{"formula": "triclinic Ni11Mn2O13", "sg": "P-1, no. 2", "case": "neutral Ni-site vacancy (V_Ni), Ni-rich", "xc": "r²SCAN+U", "formation energy [eV]": 1.57}
{"formula": "tetragonal Y2MnInC", "sg": "P4/mmm, no. 123", "xc": "r2SCAN meta-GGA", "permittivity at 633 nm (ε1)": 5.0, "permittivity at 633 nm (ε2)": 17}
{"formula": "monoclinic MnIr5", "sg": "Cm, no. 8", "xc": "r2SCAN meta-GGA", "states at Fermi level with spin-orbit coupling [per eV per atom]": 0.95, "cohesive energy with spin-orbit coupling [eV/atom]": 5.99}
{"formula": "hexagonal BaZrO3", "sg": "P63/mmc, no. 194", "experiment": "BaZrO3 (Pm-3m): optical gap = 4.76 eV (assuming an indirect gap, at an unstated temperature, from a Tauc plot of transmission, on a single crystal)", "xc": "DFT (PBEsol)", "calculated band gap [eV]": 3.14}
{"formula": "hexagonal Pd3Co", "sg": "P63/mmc, no. 194", "xc": "PBEsol+DMFT", "largest lasting moment of a d shell in the paramagnet [μB]": 1.873, "largest instantaneous moment of a d shell [μB]": 2.014}
{"formula": "tetragonal HfSiO4", "sg": "I41/amd, no. 141", "case": "Mo-on-Si substitution (Mo_Si)", "xc": "HSE06 hybrid DFT", "transition level above valence band (+2/+1) [eV]": 2.80, "transition level below conduction band (+2/+1) [eV]": 4.44, "transition level above valence band (+1/0) [eV]": 3.64, "transition level below conduction band (+1/0) [eV]": 3.59, "transition level above valence band (0/-1) [eV]": 5.07, "transition level below conduction band (0/-1) [eV]": 2.17}
{"formula": "orthorhombic Co6Al5Si", "sg": "Cmmm, no. 65", "xc": "r2SCAN meta-GGA", "highest phonon frequency [cm-1]": 437, "mean phonon frequency [cm-1]": 280, "Debye temperature of the mean phonon frequency [K]": 537, "widest phonon gap [cm-1]": 0, "zero point energy [meV/atom]": 52.0, "isochoric specific heat at 298 K [J/(g K)]": 0.494}
{"formula": "monoclinic LaCuMgS3", "sg": "P21/m, no. 11", "case": "(101) surface plane, terminated by S over Mg", "xc": "r2SCAN meta-GGA", "filled surface states above valence top [eV]": 0.45, "tensile surface stress averaged over directions [N/m]": -0.4}
{"formula": "tetragonal Y4ScSe5", "sg": "I4/mmm, no. 139", "xc": "r2SCAN meta-GGA", "interband ε2 (0.5 eV)": 34, "interband ε2 (0.75 eV)": 8.6, "interband ε2 (1 eV)": 4.3, "interband ε2 (1.25 eV)": 3.1, "interband ε2 (1.5 eV)": 2.4, "interband ε2 (2 eV)": 1.9}
{"formula": "Zr(0001) bonded to β-silicon nitride-structured Si3N4(10−10)", "xc": "r²SCAN+rVV10 with HSE06 band edges", "electron barrier [eV]": 2.93}
{"formula": "orthorhombic ordered In0.875Al0.125P", "sg": "Fmm2, no. 42", "case": "neutral O in an interstitial position (O_i), 32-atom supercell", "xc": "r2SCAN meta-GGA", "calculated widest gap near the Fermi level [eV]": 1.350, "calculated gap between filled and empty levels [eV]": 1.350}
{"formula": "cubic Sc2O3", "sg": "Ia-3", "case": "Mg on Sc's site next to a vacancy of Sc", "xc": "HSE06 hybrid DFT", "remark": "Mg_Sc–v_Sc(-4) may not be converged; shallow levels aren't counted", "lowest stable charge [e]": -4}